Calculated properties

Crystal, Symmetry, System, Theory, Volume [Å³ per atom], experiment
TiV4Mo, Cmmm, -, r2SCAN+rVV10, 14.1, -
TiCoAl intermetallic, "Cmcm, orthorhombic", -, DFT-PBEsol, 13.3, -
In₃GaAs₂Sb₂, "Fmm2, orthorhombic", (001) in-plane biaxial strain of -0.75%, DFT (LDA), 28.9, -
Ag2Sn, Cmcm, -, DFT-HSE06, 20.0, -
fergusonite lutetium orthoniobate, -, -, DFT-r2SCAN, 11.9, -
K₄H₂ClBr, "P2/m, monoclinic", -, DFT-r2SCAN, 28.5, -
Gd5Si3, P63/mcm, -, r2SCAN+rVV10, 25.2, volume 25.19 Å³/atom (diffraction)
MgAg₂GeS₄, "I-42m, tetragonal", -, DFT-HSE06, 22.5, -
LaRu₂GeP, "I4mm, tetragonal", (001) in-plane biaxial strain of +1%, mBEEF, 17.7, -
TiRuAl, Amm2, -, PET-OMAD-S (machine-learned potential), 15.0, -
NbBi₂Sb (niobium bismuth antimonide), "P1, triclinic", -, r2SCAN+rVV10, 28.5, -
W₂Ru₂CuAl₃ intermetallic, "P4mm, tetragonal", -, LAK, 14.9, -